First-principles data

When HgEu in Pm-3m is calculated with DFT (r2SCAN), the magnetization M is 0.00 Bohr magnetons per atom.
We ran PET-OMat-S (machine-learned potential) on BiBa in P-62m and found that its lowest optical phonon frequency at Γ (imaginary shown as negative) is 28.23 1/cm.
We ran DFT (PBEsol) on MgCdSi2As4 in I-4 (remark: without LO-TO splitting) and found that its highest-frequency Γ mode without LO–TO splitting is 385 1/cm.
When AlAu4Mg2Y in R-3m is calculated with DFT (r2SCAN), the N(E_F) with SOC is 0.34 per eV per atom.
When MoZrSe3Te in P3m1 (+1.5% [1-100]/[0001] shear strain) is calculated with rVV10, the lowest optical phonon frequency at Γ (imaginary shown as negative) is 19.34 1/cm.
We ran DFT-LDA on Sn2IrRhBa (100) in I-4m2 (8.9 Å thick) (remark: doubtful: it includes the strain energy of another functional's geometry) and found that its γ_surf is 1.12 J m⁻².
When RhNb3 in Pm-3n (under biaxial strain of +1.5% in the (001) plane) is calculated with DFT-LDA, the average volume per atom is 16.7 A^3/atom. Experimentally, unstrained RhNb3 (Pm-3n) has a volume of 16.73 Å³/atom (diffraction).
We ran DFT (r2SCAN) on In2SrGe2 in P-3m1 and found that its orbital-resolved DOS at E_F for Sr 4d (eV⁻¹ per Sr atom) is 0.024, its orbital-resolved DOS at E_F for In 5s (eV⁻¹ per In atom) is 0.021, its orbital-resolved DOS at E_F for In 5p (eV⁻¹ per In atom) is 0.024, its orbital-resolved DOS at E_F for Ge 4s (eV⁻¹ per Ge atom) is 0.008 and its orbital-resolved DOS at E_F for Ge 4p (eV⁻¹ per Ge atom) is 0.11.
We ran hybrid DFT (HSE06) on InCdMgLiTe4 in I-4 and found that its calculated direct gap E_g^dir is 2.31 eV and its theoretical density is 4.69 g/cc.
When K3USb2Se6 in C2/m is calculated with r2SCAN+rVV10, the modulus of the U atomic spin moment with SO coupling is 2.53 μ_B.
We ran r2SCAN+U on KMn(HSO4)(SO4)·2H2O in P1 and found that its mean local plus induced spin moment per Mn atom is 5 μ_B.
We ran r2SCAN+rVV10 shifted to the HSE06 gap on SnNaP in P3m1 and found that its index of refraction at 589 nm for light polarized perpendicular to the c-axis is 4.10 and its index of refraction along c at a wavelength of 589 nm is 3.68.